Calculated properties

beta-Mg2Si; PET-OMAD-S (machine-learned potential); atomic volume 21.1 A^3/atom [experiment: volume 21.22 Å³/atom (diffraction)]
half-Heusler TiPtGe (F-43m), under 3 GPa; DFT (PBEsol); atomic volume 17.0 A^3/atom
cubic TiC, under 3 GPa; MACE-MPA-0 (machine-learned potential); atomic volume 10.1 A^3/atom [experiment: TiC (Fm-3m) at ambient pressure: volume 10.13 Å³/atom (diffraction)]
Ti2ZnGa (P4/mmm); r2SCAN meta-GGA; atomic volume 15.5 A^3/atom
Hf5Ni5Al3Sb2 (C2); r2SCAN meta-GGA; atomic volume 17.8 A^3/atom
Cs2PbSnCl6 (P4/mmm); PET-MAD-S 1.6 (machine-learned potential); atomic volume 35.5 A^3/atom
LiF (Fm-3m); r2SCAN meta-GGA; atomic volume 7.9 A^3/atom [experiment: volume 8.17 Å³/atom (diffraction)]
Y2Co2I (Cmmm); r2SCAN meta-GGA; atomic volume 23.3 A^3/atom
AlB2-type MgB2 (P6/mmm), uniaxial strain ε = -0.5% along [11-20]; r2SCAN meta-GGA; atomic volume 9.5 A^3/atom [experiment: unstrained MgB2 (P6/mmm): volume 9.68 Å³/atom (diffraction)]
InGaZnO4 (R3m); PET-OMAD-S (machine-learned potential); atomic volume 11.7 A^3/atom
BaNiF4 (Cmc21); r2SCAN+U; atomic volume 14.6 A^3/atom [experiment: volume 14.59 Å³/atom (296 K, diffraction)]
In (I4/mmm); r2SCAN meta-GGA; atomic volume 26.4 A^3/atom [experiment: volume 26.02 Å³/atom (diffraction)]